Calculated properties

formula, symmetry, system, method, remark, result, measured
AlNb2Sc, P4/mmm, -, LAK, doubtful, mean Fermi velocity 2.848 10⁵ m/s, -
C5H3AgO3, P21/c, -, r2SCAN+rVV10, -, nearest neighbours (H–C) 1.08 Å; nearest neighbours (C–O) 1.27 Å; nearest neighbours (C–C) 1.36 Å; nearest neighbours (Ag–O) 2.19 Å, -
GaYSi2, P4/mmm, -, PBEsol, -, "elastic constant C33 124.6 GPa; elastic constant C44 52.92 GPa; Drude plasma energy (mean over directions) 7.341 eV; Drude plasma energy (in the basal plane) 7.297 eV; Drude plasma energy (along c) 7.429 eV; resistivity times mean free path, ρλ (mean over directions) 9.389 10⁻¹⁶ Ω m²", -
Zn15Pt2Sr2, R-3m, -, r2SCAN, -, formation energy -0.3 eV/atom, -
Fe2O4B, Pmc21, -, HSE06, -, sizes of the largest moments within atomic spheres (Fe) 3.94 μB; sizes of the largest moments within atomic spheres (O) 0.21 μB, -
"P-3m1 MgCl2(0001)/R-3m B6As(10-11) heterointerface, lattice match 3", -, -, r2SCAN+rVV10 with HSE06 band edges, -, valence offset (film less substrate) -1.83 eV; conduction offset (film less substrate) 1.79 eV, -
Pt3Pd3B2, Cmcm, -, r2SCAN, -, field gradient Vzz (B) -0.65 ×10²¹ V/m²; field gradient's asymmetry (B) 0.32; quadrupole coupling size (B) 0.637 MHz; highest NQR line (B) 0.324 MHz, -
KAlSn5, P1, -, HSE06, -, computed least direct gap 1.17 eV, -
PtPdGe2, Pmn21, -, r2SCAN, -, states at Fermi level with spin-orbit coupling 0.27 per eV per atom, -
IrAgF7, Pnma, -, r2SCAN, -, volume 16 Å³/atom, volume = 15.35 Å³/atom (diffraction)
Y5SiBi2, Pnma, -, r2SCAN+rVV10, -, "electrons per atom (filled shells, Bi 6p) 3.8; band centre from the Fermi level (filled shells, Bi 6p) -2.99 eV", -
Cu6Pd12Cr, R-3, -, r2SCAN, -, volume 14 Å³/atom, -
fersmite (Nb2CaO6), -, "(100)-oriented surface, outermost layer half a layer of Ca, subsurface O, from the bulk band edges", r2SCAN, -, surface electron affinity -0.3 eV, -
In6Ag4Sr, P-6m2, -, r2SCAN, -, shear modulus 14.1 GPa; Young's modulus 39.1 GPa; Poisson ratio 0.39; density 7.77 g/cm³; hydrostatic bulk modulus 58.7 GPa; universal anisotropy index 0.67, -
HgNiDy4, F-43m, -, r2SCAN, -, density 10.17 g/cm³; energy above competing phases 3 meV/atom; states at Fermi level 0.72 per eV per atom, -
CuAgS, Cmcm, -, r2SCAN, -, strongest infrared line 288 cm-1; strongest infrared line's intensity 153 km/mol; total infrared intensity 318 km/mol; highest polar longitudinal frequency 311 cm-1, -
I4/mmm MoSi2(001)/P-3m1 HfSe2(0001) interface, -, -, r2SCAN+rVV10 with HSE06 band edges, this method failed a lab check: a barrier's change between two metals on one substrate, electron barrier 0.19 eV; hole barrier 0.81 eV, -
EuTiF6, Fm-3m, -, HSE06, -, computed least direct gap 0.82 eV, -
Sn2GaCa, P4/mmm, -, r2SCAN, -, nearest neighbours (Ca–Ga) 3.19 Å; nearest neighbours (Sn–Sn) 3.19 Å, -
2H-WSe2, P63/mmc, N interstitial defect (N_i), r2SCAN+rVV10 with HSE06 band edges, -, emission width at 300 K (electron capture at charge 0) 0.17 eV, -
CdBeSSe, Pmm2, -, PBEsol, -, lowest optical phonon at the zone centre (negative if imaginary) 82.35 cm⁻¹; mean electronic relative permittivity 6.563; long-wavelength refractive index (mean over directions) 2.562, -
Sc2MnAl3, P63/mmc, -, r2SCAN, -, reflectance (450 nm) 50 %; reflectance (550 nm) 54 %; reflectance (633 nm) 57 %; reflectance (650 nm) 57 %, -
AlB2N3, Cm, -1% uniaxial strain along [100], PBE0, -, computed band gap 4.7 eV, -
MgSc4C2Se, P-6m2, -, r2SCAN, -, hydrostatic bulk modulus 81.0 GPa, -